{"compound": "Na₂Pt(OH)₆", "space_group": "P3̄, #147", "system": "holes", "method": "r2SCAN + SOC", "remark": "The holes are so heavy that they may hop rather than move in bands, which the calculation assumes", "maximum PF/τ at room temperature [×10¹⁰ W/(m K² s)]": 8.9, "maximum PF/τ at 600 K [×10¹⁰ W/(m K² s)]": 6.2, "maximum PF/τ at 900 K [×10¹⁰ W/(m K² s)]": 4.7}
{"compound": "C₁₂H₁₂CdN₁₂", "space_group": "P1̄, #2", "system": "holes", "method": "HSE06 + SOC", "remark": "The holes are so heavy that they may hop rather than move in bands, which the calculation assumes", "900 K Seebeck coefficient when doped to 1e+18 carriers per cubic centimeter [μV/K]": 839, "900 K Seebeck coefficient when doped to 1e+19 carriers per cubic centimeter [μV/K]": 641, "900 K Seebeck coefficient when doped to 1e+20 carriers per cubic centimeter [μV/K]": 442, "900 K Seebeck coefficient when doped to 1e+21 carriers per cubic centimeter [μV/K]": 242}
{"compound": "ferroelectric orthorhombic HfO₂", "system": "interstitial nitrogen atom", "method": "r2SCAN with HSE06 band edges", "remark": "further charges may be stable", "(3+/2+) thermodynamic transition level above the valence band edge [eV]": 1.18, "(3+/2+) thermodynamic transition level below the conduction band edge [eV]": 4.90, "(2+/+) thermodynamic transition level above the valence band edge [eV]": 1.28, "(2+/+) thermodynamic transition level below the conduction band edge [eV]": 4.80, "(+/0) thermodynamic transition level above the valence band edge [eV]": 2.00, "(+/0) thermodynamic transition level below the conduction band edge [eV]": 4.08}
{"compound": "V₃MoN₄", "space_group": "P6̄m2, #187", "system": "(213̄1) surface plane", "method": "DFT (r2SCAN)", "γ_surf [J/m2]": 3.13}
{"compound": "HfPdCoGa", "space_group": "F4̄3m, #216", "method": "hybrid DFT (HSE06)", "net magnetization [Bohr magnetons per atom]": 0.47}
{"compound": "Ni₂V₂O₇", "space_group": "P2₁/c, #14", "method": "r2SCAN+U, Reuss's bound at 300 K", "r2SCAN+U Reuss bulk modulus B_R at room temperature [GPa]": 112.5}
{"compound": "CdSb2", "space_group": "P21/c", "method": "Boltzmann equation in r2SCAN+rVV10", "fractional contribution of intermode tunnelling to κ_ph at room temperature from the phonon Boltzmann equation in r2SCAN [%]": 4.00, "lattice thermal conductivity anisotropy ratio κ_max/κ_min at room temperature (BTE, r2SCAN)": 1.49, "lowest principal lattice thermal conductivity at room temperature from the phonon Boltzmann equation with r2SCAN force constants [W/(m·K)]": 2.17, "average frequency-normalised phonon linewidth at room temperature (Boltzmann transport, r2SCAN) [%]": 2.00, "directionally averaged lattice thermal conductivity κ_L at room temperature from the r2SCAN phonon BTE [W/(m·K)]": 2.60}
{"compound": "amorphous zirconium hafnium magnesium oxide (Hf/(Zr+Hf+Mg) = 0.36, Mg/(Zr+Hf+Mg) = 0.21)", "method": "r2SCAN with HSE06's shift", "remark": "a learned potential made the glass", "calculated Tauc gap energy E_T [eV]": 5.349, "index of refraction (n) for 633 nm light": 2.084}
{"compound": "TaNi₅Al₄", "space_group": "P4/mmm, #123", "method": "PET-OMat-S (machine-learned potential)", "C44 [GPa]": 118.5, "ν (Hill average)": 0.327}
{"compound": "BaSrZr2O6", "space_group": "Cmmm", "method": "DFT (r2SCAN)", "occupation n_5p per Ba atom": 5.9, "centroid of the occupied Ba 5p PDOS (E_VBM = 0) [eV]": -10.46, "occupation n_4d per Zr atom": 1.8, "centroid of the occupied Zr 4d PDOS (E_VBM = 0) [eV]": -2.77, "occupation n_2p per O atom": 5.1, "centroid of the occupied O 2p PDOS (E_VBM = 0) [eV]": -1.71}
{"compound": "Sc₃PdPt₂Ga₃", "space_group": "P6̄2m, #189", "method": "DFT (r2SCAN)", "density of states at the Fermi energy including spin-orbit interaction [per eV per atom]": 0.51}
{"compound": "ordered Ba₀.₅Ca₀.₅IrGe₃", "space_group": "Amm2, #38", "method": "HSEsol+SOC", "calculated E_g [eV]": 0.00}
{"compound": "AlSb", "space_group": "F4̄3m, #216", "experimental value": "formation enthalpy -12.034 kcal/mol, or -0.26092 eV/atom (298 K)", "method": "DFT (r2SCAN)", "ΔH_f [eV per atom]": -0.26}
{"compound": "VMnAl₂", "space_group": "P4/mmm, #123", "method": "DFT (r2SCAN)", "remark": "doubtful", "lowest optical phonon frequency at Γ (imaginary shown as negative) [1/cm]": 172.7}
{"compound": "SnRuTe", "space_group": "P2₁/c, #14", "system": "(101̄) surface plane, top layer Sn, then Te", "method": "DFT (r2SCAN)", "outward displacement of the outermost Sn atoms relative to the slab centre [Å]": -0.25}
{"compound": "LiAgPdCl₆", "space_group": "P4₂nm, #102", "method": "DFT (r2SCAN)", "Bader partial charge averaged over Li sites [e]": 0.92, "Bader partial charge averaged over Ag sites [e]": 0.76, "Bader partial charge averaged over Pd sites [e]": 1.02, "Bader partial charge averaged over Cl sites [e]": -0.45}
{"compound": "KB₂SbO₆", "space_group": "R3̄, #148", "experimental value": "KB2SbO6 (Cc): volume 12.15 Å³/atom (293 K, diffraction)", "method": "DFT (r2SCAN)", "mean atomic volume [Å3/atom]": 12.6}
{"compound": "K8Bi2Te", "space_group": "Immm", "method": "hybrid DFT (HSE06)", "calculated E_g [eV]": 0.77}
{"compound": "K₂Zn₅As₄", "space_group": "Cmcm, #63", "system": "(100) surface plane", "method": "RPBE", "remark": "relaxed again to a volume 9% larger than its try's", "RPBE adsorption energy of H [eV]": 0.37}
{"compound": "ZnGa₂GeN₄", "space_group": "Pc, #7", "system": "(230) surface plane", "method": "DFT (r2SCAN)", "γ_surf [J/m2]": 1.82}
{"compound": "Sr₂Al₇Sn", "space_group": "P4̄m2, #115", "method": "DFT (r2SCAN)", "mean Bader basin volume V_Bader of Sr [Å^3]": 20.3, "mean Bader basin volume V_Bader of Al [Å^3]": 22.7, "mean Bader basin volume V_Bader of Sn [Å^3]": 34.1}
{"compound": "VS", "space_group": "Cmcm, #63", "method": "DFT (r2SCAN)", "vibrational free energy at 50 K [meV atom⁻¹]": 45, "vibrational free energy at 100 K [meV atom⁻¹]": 44, "vibrational free energy at 200 K [meV atom⁻¹]": 32, "vibrational free energy at 298 K [meV atom⁻¹]": 12, "vibrational free energy at 600 K [meV atom⁻¹]": -92, "vibrational free energy at 1000 K [meV atom⁻¹]": -288}
{"compound": "antiperovskite Nd₃InC", "system": "electrons", "method": "r2SCAN + SOC", "remark": "The undoped crystal's own electrons and holes change the coefficient by 10 μV/K or more up to 10²¹ per cm³ at 300 K, up to 10²¹ at 600 K and up to 10²¹ at 900 K, and the second set's often at heavier doping and lower temperature too. Those values, of which some even have their sign reversed, hang on the overlap, and on giving electrons and holes the same relaxation time. r2SCAN can close a real gap. In the DFT code and without spin-orbit coupling, HSE06 gives these bands no gap", "maximum PF/τ at room temperature [×10¹⁰ W/(m K² s)]": 4.5, "maximum PF/τ at 600 K [×10¹⁰ W/(m K² s)]": 7.2, "maximum PF/τ at 900 K [×10¹⁰ W/(m K² s)]": 4.0}
{"compound": "Y₄Al₂S", "space_group": "C2/m, #12", "method": "DFT (r2SCAN)", "Y 4d projected DOS at the Fermi level (states/eV per Y atom)": 0.83, "Al 3p projected DOS at the Fermi level (states/eV per Al atom)": 0.35, "S 3p projected DOS at the Fermi level (states/eV per S atom)": 0.051}